Q: What does r2SCAN+rVV10 give for Te₅Ti (Cm)?
A: The electron mass within layers is 0.17 m_e, the electron density of states mass is 0.35 m_e, the effective density of conduction states at 300 K is 5.1e+18 per cm³, the distance to the next conduction band is 0.54 eV, the hole mass is 0.28 m_e and the hole mass within layers is 0.19 m_e.

Task: estimate the DFT-r2SCAN result for MnFe3B4 (Pm).
Answer: magnetisation 1.52 T and spin polarisation at Fermi level -22 %

Q: What does DFT-r2SCAN give for Ge₃SiTi₂ (C222₁)?
A: The highest phonon frequency is 361 cm-1, the mean phonon frequency is 207 cm-1, the Debye temperature of the mean phonon frequency is 397 K, the widest phonon gap is 17 cm-1, the zero point energy is 38.5 meV/atom and the isochoric specific heat at 298 K is 0.400 J/(g K).

Task: estimate the DFT-PBEsol result for CMgZr₃ (Pm3̄m).
Answer: density of states within about 0.2 eV of the Fermi level 0.550 states/eV per atom, shear modulus (Hill average) 85.45 GPa, Young's modulus (Hill average) 209.3 GPa, elastic constant C11 269.8 GPa, elastic constant C12 55.17 GPa and elastic constant C44 73.35 GPa

Task: estimate the DFT-r2SCAN result for C₅Ni₂Yb₄ (Pmm2).
Answer: volume 13.8 Å³ per atom

Q: What does r2SCAN+rVV10 give for B1 MgO (100) with a fcc Cu (111) overlayer (remark: this method failed a lab check: work of separation)?
A: The work of separation is 0.781 J/m².

Task: estimate the SCAN result for LiSr2PO (P4/mmm).
Answer: electron effective mass 0.22 electron masses

Q: What does DFT-r2SCAN give for the 189Os Mössbauer effect in BaCaO₆Os (P312)?
A: The isomer shift against a source of ¹⁸⁹Ir (Os) is -2.80 mm/s.

Q: What does r2SCAN+U shifted to the HSE06 gap give for K₃MoO₉Ta₂ (C2/m)?
A: The refractive index at long wavelengths is 2.32, the electronic permittivity is 5.36, the refractive index at 589 nm is 2.51, the birefringence at long wavelengths is 0.033, the birefringence at 589 nm is 0.103 and the onset of direct absorption at 1 per μm is 2.69 eV.

Task: estimate the DFT-HSE06 result for CCdFO₃Rb (P6̄c2).
Answer: calculated band gap 5.00 eV
Experimentally, it has a band gap of 5.35 eV (optical absorption edge).

Q: What does r2SCAN+U give for AcCs₂O₇Pu₂ (I4/mmm)?
A: The field gradient Vzz (Cs) is 4.32 ×10²¹ V/m², the field gradient's asymmetry (Cs) is 0.01, the quadrupole coupling size (Cs) is 0.358 MHz, the highest NQR line (Cs) is 0.077 MHz, the field gradient Vzz (Ac) is 6.75 ×10²¹ V/m² and the field gradient's asymmetry (Ac) is 0.70.

Q: What does r2SCAN+rVV10 give for NbSe₈Ti₃ (R3̄m)?
A: The interband ε2 (0.5 eV) is 13, the interband ε2 (0.75 eV) is 9.5, the interband ε2 (1 eV) is 12, the interband ε2 (1.25 eV) is 15, the interband ε2 (1.5 eV) is 16 and the interband ε2 (2 eV) is 5.9.

Task: estimate the DFT-PBEsol result for MgNa₂Se₄Sn (I4̄).
Answer: static dielectric constant 9.0

Q: What does DFT-HSE06 give for Pa2C2S (C2/c)?
A: The sizes of the largest moments within atomic spheres (Pa) is 0.38 μB.

Task: estimate the DFT-r2SCAN result for FeNi₄Y (Cmmm).
Answer: site moments (Y) -0.14 μB and site moments (Fe) 2.97 μB

Task: estimate the r2SCAN+rVV10 result for Pd6TeO8 (Fm-3m).
Answer: density 6.76 g/cm³, energy above competing phases 97 meV/atom and cohesive energy 4.08 eV/atom